C$_{13}$H$_{10}$F$_2$N$_2$O$_3$ in P$\bar{1}$ was studied in r2SCAN+rVV10, where its hole effective mass m$_h$* at 16° to the [1$\bar{1}$$\bar{1}$] axis equals 9.8 m0 and its hole effective mass m$_h$* at 17° to the [11$\bar{1}$] axis equals 23 m0.
Within r2SCAN+rVV10, GeIr$_2$O$_7$ in P2$_1$/c is found to have a volumetric mass density of 8.99 g/cm^3, a decomposition energy (negative if stable) of 73 meV per atom, an atomisation energy per atom of 5.02 eV per atom and a DOS at E$_F$ of 0.22 per eV per atom.
Mn$_2$Pt$_2$O$_7$ in Fd$\bar{3}$m (at 600 K) was studied in r2SCAN+U (remark: metallic, and in good metals electrons carry most of the heat; the lattice part leaves out scattering by electrons, so may be too high), where its lattice component of thermal conductivity (κ$_l$) equals 4.0 W m⁻¹ K⁻¹, its lattice thermal conductivity κ$_{pure}$ of isotopically pure material equals 4.0 W m⁻¹ K⁻¹, its κ$_{lat}$ (grain size 100 nm) equals 3.2 W m⁻¹ K⁻¹, its thermal diffusivity of the lattice equals 1.1 mm²/s, its C$_V$ per unit volume equals 3.57 MJ/(m³ K) and its heat-capacity-weighted phonon–phonon linewidth in per cent of frequency equals 5.4.
Y$_3$RuRh$_2$ in P4/mmm was studied in r2SCAN, where its ε$_1$ at 633 nm equals -3.2 and its ε$_2$ at 633 nm equals 11.
barium fluorapatite (Ba$_5$(PO$_4$)$_3$F) was studied in r2SCAN, where its calculated electronic band gap equals 5.9 eV.
Within r2SCAN, scheelite-type YVO$_4$ is found to have a mean atomic volume of 12 A^3/atom. Measurements on YVO4 (I41/amd) find a volume of 13.28 Å³/atom (diffraction).
Within r2SCAN, an aluminum-site vacancy in a-Al$_{40}$O$_{60}$ (at.%) (mean over sites, Fermi level at the valence band's top, against fcc Al) (remark: the same calculation in HSE06 failed its lab check; a learned potential made the glass) is found to have a formation energy in charge state -1 of 12.28 eV, a formation energy in charge state -2 of 13.43 eV and a formation energy in charge state -3 of 14.97 eV.
A neutral barium-site vacancy (12-fold site) in Ba$_2$V$_2$O$_5$ in P4/mmm (36-atom cell, from the pure elements) was studied in r2SCAN (remark: doubtful: the cells may be in different spin or electronic states, so their differences needn't come from the stated change), where its ΔE$_f$ equals 2.0 eV.
L12 VIr$_3$ (111) on top of orthorhombic BaSi$_2$O$_5$ (100) was studied in r2SCAN+rVV10, where its shortest film–substrate distance equals 3.12 Å and its interface dipole equals 1.58 eV.
Within r2SCAN, MoMnRh$_2$ in I4/mmm is found to have a Mo 4d orbital occupancy per atom of 5.2, a mean energy of the filled molybdenum 4d states measured from the Fermi level of -2.80 eV, a Mn 3d orbital occupancy per atom of 5.5, a mean energy of the filled manganese 3d states measured from the Fermi level of -2.77 eV, a Rh 4d orbital occupancy per atom of 8.3 and a mean energy of the filled rhodium 4d states measured from the Fermi level of -2.98 eV.
YIn$_{11}$N$_{12}$ in Cmc2$_1$ was studied in r2SCAN, where its clamped-ion permittivity ε$_∞$ computed with the r2SCAN functional equals 8.13.
Ba$_2$Pd$_3$In$_6$ in P$\bar{6}$2m was studied in r2SCAN, where its DOS(E$_F$) equals 0.45 per eV per atom.
NbVNi$_2$ in P4/mmm was studied in r2SCAN, where its Nb 4d partial density of states at the Fermi level per eV per Nb atom equals 0.79, its V 3d partial density of states at the Fermi level per eV per V atom equals 1.30 and its Ni 3d partial density of states at the Fermi level per eV per Ni atom equals 0.68.
Within r2SCAN, Mg$_2$PdF$_8$ in C2/m (at 300 K) is found to have an ω at 50% κ$_{ph}$ accumulation of 59 cm⁻¹ and an ω at 90% κ$_{ph}$ accumulation of 212 cm⁻¹.
AgCrF$_6$ in P$\bar{1}$ was studied in r2SCAN+U+rVV10, where its net magnetic moment μ equals 0.1 μB per atom.
Within HSE06, MnGeOSe in P4/nmm is found to have a calculated electronic band gap of 1.4 eV.